Simulation summary

triclinic CdIn$_3$AsTe$_4$ (P1) was studied in r2SCAN+rVV10, where its bulk modulus equals 33 GPa.

TaCo3In2 (P4/mmm) was studied in r²SCAN, where its bulk modulus equals 152 GPa.

cubic cobalt distannide (Fm$\bar{3}$m) was studied in r²SCAN, where its bulk modulus equals 104 GPa.

Within MACE-MPA-0 (machine-learned potential), tetragonal Pb$_3$CdSe$_4$ (lead cadmium selenide) (I4/mmm) is found to have a bulk modulus of 44 GPa.

BaLa2Zn3 (P4/mmm) was studied in r²SCAN, where its bulk modulus equals 39 GPa.

Within r2SCAN+rVV10, monoclinic Ba$_2$AlS$_4$ (barium aluminum sulfide) (P2$_1$/m) is found to have a bulk modulus of 37 GPa.

cubic intermetallic Ba$_4$Au (Pm$\bar{3}$m) was studied in HSE06, where its bulk modulus equals 14 GPa.

YScMg (I4mm) was studied in r²SCAN, where its bulk modulus equals 46 GPa.

tetragonal intermetallic ScHfRuRh (P4mm) was studied in r²SCAN, where its bulk modulus equals 173 GPa.

Within HSE06, hexagonal YHfB$_4$ (yttrium hafnium boride) (P6/mmm) is found to have a bulk modulus of 212 GPa.

monoclinic C$_{13}$H$_{23}$BN$_2$ (P2$_1$) was studied in r2SCAN+rVV10, where its bulk modulus equals 13 GPa.

Within PBEsol, rhombohedral Hg$_2$Zn$_3$S$_2$Te$_3$ (R3m) is found to have a bulk modulus of 52 GPa.

Within PBEsol, tetragonal CdHgSe$_2$ (cadmium mercury selenide) (P$\bar{4}$m2) ((2,2) superlattice) is found to have a bulk modulus of 52 GPa.

SrLaTiTaO4N2 (P1) was studied in r²SCAN, where its bulk modulus equals 162 GPa.

rhombohedral yttrium oxybromide (R$\bar{3}$m) (constrained to the YOCl lattice) was studied in r2SCAN+D3(BJ), where its bulk modulus equals 84 GPa.

Within r²SCAN, tetragonal Nb$_3$B$_2$ (niobium boride) (P4/mbm) is found to have a bulk modulus of 245 GPa.

Within PBEsol, MgZrHg (P4/nmm) is found to have a bulk modulus of 71 GPa.

tetragonal intermetallic Hf$_2$ZrPd$_9$ (P4/mmm) was studied in r²SCAN, where its bulk modulus equals 193 GPa.

Within r²SCAN, orthorhombic intermetallic La$_2$Pd$_2$Cu (Immm) is found to have a bulk modulus of 83 GPa.

Within PET-OMat-S (machine-learned potential), tetragonal Zn$_2$HgS$_2$Te (I$\bar{4}$m2) is found to have a bulk modulus of 52 GPa.

triclinic intermetallic Sr$_{13}$Ni$_2$ (P$\bar{1}$) was studied in r²SCAN, where its bulk modulus equals 14 GPa.

tetragonal Mg$_2$VO$_4$ (magnesium vanadium oxide) (I4$_1$/amd) was studied in r2SCAN+U, where its bulk modulus equals 169 GPa.

Within PBEsol, cubic LuZr$_3$N$_4$ (lutetium zirconium nitride) (Pm$\bar{3}$m) is found to have a bulk modulus of 251 GPa.

Within BLYP, AlB2-type chromium diboride is found to have a bulk modulus of 226 GPa. In the lab, it shows a bulk modulus of 230 GPa (powder, high-pressure X-ray diffraction).